[PBE] hexagonal GdCsO2 (space group P63/mmc): density = 6.88 g cm⁻³, decomposition energy ΔE_d (compound minus competing phases) = -21 meV/atom, atomization energy per atom = 5.23 eV/atom
[HSE06@PBE] MoSTe, ultrathin sheet (remark: doubtful): ionization potential = 4.58 eV
[r2SCAN+rVV10] tetragonal BiPbLu (space group P4/nmm): average volume per atom = 28.6 Å^3/atom
[r2SCAN with independent particles and HSE06's gap, where absorption reaches 1 per μm] hexagonal AgBa2PS (space group P63/mmc), gap: HSE06, wavelength: 589, thickness: 500 (remark: by direct transitions alone, 0.35 eV above the indirect gap): photon energy at which the absorption coefficient reaches 1 μm⁻¹ = 1.52 eV
[PET-OMAD-S (machine-learned potential)] trigonal ordered W0.5Mo0.5N (space group P-3m1), (11-20)-plane biaxial strain: +2%: strain-induced change in total energy = 16.39 meV/atom, average in-plane normal stress (+ tensile, − compressive) = 13.31 GPa
[PBE] SrMg (space group Pm-3m): density = 2.53 g cm⁻³, decomposition energy ΔE_d (compound minus competing phases) = 23 meV/atom, atomization energy per atom = 1.61 eV/atom, DOS at the Fermi level = 0.92 per eV per atom
[PET-OMat, anharmonic (SCPH), static frequency at 300 K, on a structure that the potential relaxed and DFT didn't] AgPrCl4 (space group P3), temperature: 300: lowest static optical phonon frequency at Γ (SCPH, ML potential, 300 K) = -17 cm⁻¹
[PET-OMAD, Reuss's bound at 300 K (on a structure that the potential relaxed and DFT didn't)] tetragonal GaZr2Sc (space group P4/mmm): Reuss-averaged bulk modulus B_R at 300 K (ML potential) = 97 GPa
[r²SCAN] tetragonal BiLi6Sb (space group P4/mmm), 1:1 superlattice: CBM effective mass = 0.34 m₀
[rev-vdW-DF2] GaTeI (space group Pna21): density = 4.96 g cm⁻³ [lab value: GaTeI (phase not stated): density = 4.75 g/cm³]
[rigid-ion Morse (force field)] tetragonal ZrO2, under uniaxial strain of +1% in the [110] direction (remark: doubtful): average volume per atom = 11.1 Å^3/atom [lab value: unstrained ZrO2 (P42/nmc): volume = 11.16 Å³/atom (diffraction)]
[revTPSS] trigonal In2NP (space group P3m1): D(E) averaged from about 0.2 eV below to about 0.2 eV above E_F = 0.125 states/eV per atom